DFT results

* TiNi12Al3 (P4/mmm): DFT (r2SCAN) μ_0M 0.16 T, spin polarization at the Fermi level -71 %
* KCuC2 (P4/mmm): PET-MAD-S 1.6+D3(BJ) (machine-learned potential) mean atomic volume 21.8 Å3/atom [experimental value: KCuC2 (P42/mmc): volume = 22.92 Å³/atom (diffraction)]
* tetragonal thallium barium tantalum oxide (TlBa₂Ta₃O₁₀) (P4/mmm), (001) slab: r²SCAN+rVV10 surface IP 6.13 eV
* rhombohedral ordered Sc₀.₅Al₀.₂₅Ga₀.₂₅N (R3m): DFT (PBEsol) lowest zone-center optical phonon frequency (negative if imaginary) 116.3 cm^-1, average high-frequency dielectric constant 9.054, directionally averaged long-wavelength refractive index 3.009
* cubic Zr-Ni-Ru-Al compound ZrNiRuAl (F4̄3m): DFT (r2SCAN) μ_0M 0.13 T, spin polarization at the Fermi level -7 %
* orthorhombic dysprosium platinum germanide (DyPtGe) (Pnma): DFT (r2SCAN) D(E_F) 0.40 per eV per atom
* cubic Ir₂P(100)/rhombohedral MgB₉N(0001): r²SCAN+rVV10 (remark: this method failed a lab check: work of separation) interfacial work of separation 4.53 J/m^2
* hexagonal In-Ga-Bi compound InGa₄Bi (P6/mmm): DFT (r2SCAN) imaginary part of the interband dielectric function at 3 eV 13, imaginary part of the interband dielectric function at 5 eV 2.6
* Ca3LaTi4O12 (Pm): r²SCAN+U C11 317 GPa, C12 123 GPa, C13 133 GPa, C22 314 GPa, C23 121 GPa, C33 306 GPa
* triclinic copper zinc tungsten oxide (CuZn₂WO₆) (P1): DFT (r2SCAN) C11 285 GPa, C12 126 GPa, C13 118 GPa, C22 272 GPa, C23 70.5 GPa, C33 88.8 GPa
* fergusonite lutetium tantalate (C2/c), O monovacancy (VO), site (0.25, 0.47, 0.22), multiplicity 8, Wyckoff letter f: r²SCAN with HSE06 band edges unpaired-spin count for q = +2 0.00, unpaired-spin count for q = +1 1, unpaired-spin count for q = 0 0.00, unpaired-spin count for q = -1 1
* monoclinic KNa₃B₃C₂₁ (Cm): DFT (r2SCAN) magnetic moment 0.00 μ_B/atom
* monoclinic Ag₂SiSe₃ (P2₁/c), As-on-Se substitution (AsSe), at (0.34, 0.18, 0.02) on a 4e lattice site: r²SCAN with HSE06 band edges E_ZPL (electron capture, initial charge 0) 0.97 eV, lattice reorganization energy λ (e⁻ capture, initial q = 0) 0.23 eV, mean phonon energy ħω for electron capture at q = 0 32 meV, S (Huang–Rhys, lower bound) for e⁻ capture at q = 0 7.3, classical electron capture barrier for charge state 0 0.58 eV, free-to-bound emission peak (radiative electron capture, initial q = 0) 0.73 eV
* rhombohedral Ca-Pd-Al compound CaPd₄Al₃ (R3̄m): DFT (r2SCAN) EFG tensor eigenvalue V_zz for Ca -1.63 ×10²¹ V/m², EFG asymmetry parameter η at the Ca site 0.00, magnitude of the Ca quadrupole coupling constant 1.61 MHz, highest nuclear quadrupole resonance frequency of calcium 0.345 MHz
* monoclinic Ba-In-Sn compound Ba₂InSn₂ (C2/m): DFT (r2SCAN) plasma frequency 1.21 eV, square root of the mean-square Fermi velocity 3.50 ×10⁵ m/s, ρλ 126 ×10⁻¹⁶ Ω m², lowest plasma frequency ω_p 0.93 eV, maximum Drude plasma frequency 1.53 eV, product of bulk resistivity and mean free path (ρ_0λ) along the optimal axis 88.9 ×10⁻¹⁶ Ω m²
* monoclinic VOF₃ (vanadium(V) oxyfluoride) (P2₁/c), at T = 300 K: r²SCAN+rVV10 frequency ω at which the normalized cumulative κ_L reaches 50% 69 cm^-1, frequency ω at which the normalized cumulative κ_L reaches 90% 239 cm^-1
* monoclinic rubidium strontium thorium sulfide (Rb₂SrThS₄) (P2/m), S monovacancy (VS), defect at 2m (0.26, 0, 0.7), formation energy minimized over allowed chemical potentials: r²SCAN+rVV10 with HSE06 band edges (remark: further charges may be stable) defect formation enthalpy with the Fermi energy at midgap -0.37 eV
* monoclinic Cs₆Au₃ICl₂ (C2/m): r²SCAN+rVV10 n(Cl 3p) per atom summed over filled states 5.8, occupied Cl 3p band center relative to the valence band maximum -1.76 eV
* orthorhombic calcium rhodium phosphide (Ca₂RhP) (Amm2): DFT (r2SCAN) plasma frequency 2.06 eV, square root of the mean-square Fermi velocity 3.57 ×10⁵ m/s, ρλ 44.3 ×10⁻¹⁶ Ω m², lowest plasma frequency ω_p 1.47 eV, maximum Drude plasma frequency 2.88 eV, product of bulk resistivity and mean free path (ρ_0λ) along the optimal axis 23.3 ×10⁻¹⁶ Ω m²
* monoclinic Zr₂TiNi₃PdAs₄ (Pm): HSE06+SOC intrinsic Seebeck coefficient along the least conductive principal axis at 300 K 3 μV/K, intrinsic Seebeck coefficient along the least conductive principal axis at 600 K -13 μV/K, intrinsic Seebeck coefficient along the least conductive principal axis at 900 K -35 μV/K
* Ca2RhNiZn (Imm2): HISS lowest zone-center optical phonon frequency (negative if imaginary) 104.8 cm^-1
* tetragonal In-Ga-Sn compound InGa₂Sn₂ (P4/mbm): DFT (r2SCAN) volume-normalized absorption cross section of a small nanosphere in water (400–700 nm) 3.7 μm²/μm³, volume-normalized absorption cross section of a small nanosphere in water (700–1350 nm) 1.2 μm²/μm³
* glassy Ga₀.₄₂Ge₀.₃W₀.₂In₀.₀₈O₁.₉₅: r²SCAN+rVV10 (remark: a learned potential made the glass; this method failed its lab check; its conductivities tend to be low) Allen-Feldman thermal conductivity at 300 K 0.544 W/m·K, thermal diffusivity κ/(ρc) at 300 K 0.265 mm²/s
* amorphous HfAl2O5, interstitial Cu: hybrid DFT (HSE06) (remark: this method missed its lab check; a learned potential made the glass; only 2 of 6 sites gave a value) SD of vertical charge transition level from E_VBM across defect sites (q: 0 → +1) 0.41 eV, SD of vertical charge transition level from E_VBM across defect sites (q: 0 → -1) 0.28 eV